Computed values

We ran PBEsol+DMFT on Zr3NbTi2Ge4 (Amm2) (-0.8% biaxial strain in the (100) plane) and found that its γ is 23.10 mJ/(mol K²). When MgNi (#194) is calculated with PBEsol+DMFT, the γ is 3.354 mJ/(mol K²). When TaRhPtPd (#119) is calculated with PBEsol+DMFT, the γ is 5.716 mJ/(mol K²). When ErCoC (#131) (-1.6% uniaxial strain along [100]) is calculated with PBEsol+DMFT, the γ is 15.870 mJ/(mol K²). When ScRuCuSn (F-43m) (on the lattice of ScCoCuSn) is calculated with PBEsol+DMFT, the γ is 6.968 mJ/(mol K²). When Pt7Ni (#225) (+1% biaxial strain in the (001) plane) is calculated with PBEsol+DMFT, the γ is 31.984 mJ/(mol K²). When L10 PtPd is calculated with PBEsol+DMFT, the γ is 8.214 mJ/(mol K²). We ran PBEsol+DMFT on CuPt3Co4O8 (#166) and found that its γ is 3.98 mJ/(mol K²). We ran PBEsol+DMFT on MoAl2 (#181) and found that its γ is 4.464 mJ/(mol K²). We ran PBEsol+DMFT on MnGaB (#65) and found that its γ is 6.993 mJ/(mol K²). When Ti3PbO (#63) is calculated with PBEsol+DMFT, the γ is 14.920 mJ/(mol K²). We ran PBEsol+DMFT on CoNi2 (P-3m1) and found that its γ is 53.19 mJ/(mol K²). Measurements on NiSe2 (Pa-3) find a Sommerfeld coefficient of 8.49 mJ/(mol K²) (by heat capacity). When nickel diselenide (NiSe2) (#164) is calculated with PBEsol+DMFT, the γ is 3.399 mJ/(mol K²). We ran PBEsol+DMFT on YPd2Bi (#221) and found that its γ is 3.752 mJ/(mol K²). We ran PBEsol+DMFT on Nb3In (#223) (+0.5% biaxial strain in the (110) plane) and found that its γ is 21.252 mJ/(mol K²). We ran PBEsol+DMFT on MgNi4As2 (P42/mnm) and found that its γ is 12.866 mJ/(mol K²). We ran PBEsol+DMFT on Ca2NiPtN (#123) and found that its γ is 8.095 mJ/(mol K²). When orthorhombic NiGe (Pnma) (-1% biaxial strain in the (001) plane) is calculated with PBEsol+DMFT, the γ is 1.572 mJ/(mol K²). When VPt7Ge2 (#139) is calculated with PBEsol+DMFT, the γ is 26.56 mJ/(mol K²). When NbPdSi (#62) is calculated with PBEsol+DMFT, the γ is 4.461 mJ/(mol K²). We ran PBEsol+DMFT on the (110) surface of Sc2CoIn (P4/mmm) (8.9 Å film) and found that its γ is 10.032 mJ/(mol K²). We ran PBEsol+DMFT on Ni2Cu2Al3 (#107) and found that its γ is 5.537 mJ/(mol K²). When CoNiCu3 (#44) is calculated with PBEsol+DMFT, the γ is 65.80 mJ/(mol K²). When TiW (#221) is calculated with PBEsol+DMFT, the γ is 9.614 mJ/(mol K²). We ran PBEsol+DMFT on NiAlP (110) (#216) (11.5 Å film) and found that its γ is 1.626 mJ/(mol K²). When Ti4N3 (R-3m) is calculated with PBEsol+DMFT, the γ is 12.705 mJ/(mol K²). We ran PBEsol+DMFT on TiIrPt (P63/mmc) and found that its γ is 4.569 mJ/(mol K²). We ran PBEsol+DMFT on Mn3B2 (#127) (at 6 GPa) and found that its γ is 38.015 mJ/(mol K²). When Zr3TiCo4Ge4 (#6) (+2.4% uniaxial strain along [100], other dimensions held) is calculated with PBEsol+DMFT, the γ is 26.93 mJ/(mol K²). We ran PBEsol+DMFT on the (111) surface of Co6BSn2 (Fm-3m) (4.3 Å film) and found that its γ is 232.29 mJ/(mol K²). We ran PBEsol+DMFT on RhSiS (#14) and found that its γ is 1.077 mJ/(mol K²). When titanium diselenide (TiSe2) (#194) is calculated with PBEsol+DMFT, the γ is 1.485 mJ/(mol K²).